TiMoF6 in C2/m by HSE06 -> calculated energy gap 3.1 eV
Cd3 Np1 O6 in R-3 by HSE06 -> calculated energy gap 3.7 eV
Bi2 K1 Mg4 Sb1 in P4/mmm by HSE06 -> calculated energy gap 1.2 eV
Ba2 Bi1 Ga1 O1 in P21/m by HSE06 -> calculated energy gap 0.4 eV
Bi1 Li1 Lu2 O6 in P21/c by HSE06 with spin-orbit coupling -> calculated energy gap 3.7 eV
1T-HfSe2 in P-3m1, +1.6% uniaxial strain parallel to [1-100] by DD-PBE0 -> calculated energy gap 1.0 eV; vs expt.: unstrained HfSe2 (P-3m1): band gap = 1.0 eV (295 K, scanning tunnelling spectroscopy)
Cu1 H6 Ir1 Li2 in P-3m1, same cell size and shape as NaLi2IrH6 by HSE06 -> calculated energy gap 3.3 eV
V4SiC3 in P63/mmc by r²SCAN -> calculated energy gap 0.0 eV